Simulation summary

1. Cu₂CdSiS₂Te₂ [Fmm2]: DFT (LDA) cell volume per atom 22.3 Å^3/atom
2. CaMoO3 [C2/c]: r2SCAN+U cell volume per atom 12.2 Å^3/atom; vs measured: CaMoO3 (Pnma): volume 11.84 Å³/atom (diffraction)
3. Fe₂Pd₈Zn [C2/m]: DFT (r2SCAN) cell volume per atom 14.4 Å^3/atom
4. Al₅P₃NSb [R3m]: DFT-PBEsol cell volume per atom 19.7 Å^3/atom
5. ScTi₃N₄ [Cmmm]: DFT (r2SCAN) cell volume per atom 9.9 Å^3/atom
6. La2CS [R-3m]: DFT (r2SCAN) cell volume per atom 23.6 Å^3/atom
7. Nb2CrB2 [P4/mbm]: OFR2 cell volume per atom 11.3 Å^3/atom
8. Ni₁₅O₁₆ [R-3m]: r2SCAN+U cell volume per atom 9.5 Å^3/atom
9. Ga₂O₃ [Cmc2₁]: DFT (r2SCAN) cell volume per atom 14.3 Å^3/atom; vs measured: Ga2O3 (C2/m): volume 10.44 Å³/atom (273 K, diffraction)
10. Li₃Pd₄Ga₂ [P-3m1]: DFT (r2SCAN) cell volume per atom 13.7 Å^3/atom
11. YZrSb₂ [C2/m]: HSE12 cell volume per atom 26.7 Å^3/atom
12. Nb₃AlC₂ [P6₃/mmc]: hybrid DFT (HSE06) cell volume per atom 13.2 Å^3/atom
13. KCuHfTe₂S [Cmcm]: r2SCAN+rVV10 cell volume per atom 25.5 Å^3/atom
14. CdAlBr₄ [P-1]: r2SCAN+rVV10 cell volume per atom 30.9 Å^3/atom
15. Ba₃La₇Cr₇Ti₃O₃₀ [P1]: r2SCAN+U cell volume per atom 12.1 Å^3/atom
16. Ca₃Al₂O₆ [I4/mmm], under an applied pressure of 6 GPa: PBEsol0 cell volume per atom 10.8 Å^3/atom; vs measured: Ca3Al2O6 (Pm-3m) at ambient pressure: volume 13.43 Å³/atom (diffraction)
17. Sr6PN2Cl3 [C2/m]: r2SCAN+rVV10 cell volume per atom 24.9 Å^3/atom
18. ordered MgZn₀.₅Cd₀.₅PtO₄ [Imm2], uniaxial strain ε = -1% along [010]: MACE-MPA-0+D3(BJ) (machine-learned potential) cell volume per atom 11.7 Å^3/atom
19. BaTa₃Zn₅ [P-6m2]: DFT (r2SCAN) cell volume per atom 20.5 Å^3/atom
20. SrLa₄ON₄ [I4/m]: DFT (r2SCAN) cell volume per atom 18.5 Å^3/atom
21. wurtz-stannite MgCu₂SiSe₄: r2SCAN+rVV10+SOC cell volume per atom 21.7 Å^3/atom; vs measured: volume 21.98 Å³/atom (293 K, diffraction)
22. Y₂FeGa [P4/mmm]: DFT (r2SCAN) cell volume per atom 22.1 Å^3/atom
23. Ba₂CaMoO₆ [Fm-3m]: DFT (r2SCAN) cell volume per atom 14.8 Å^3/atom; vs measured: volume 14.71 Å³/atom (diffraction)
24. Na4CrF6 [P4/mmm]: r2SCANh cell volume per atom 16.6 Å^3/atom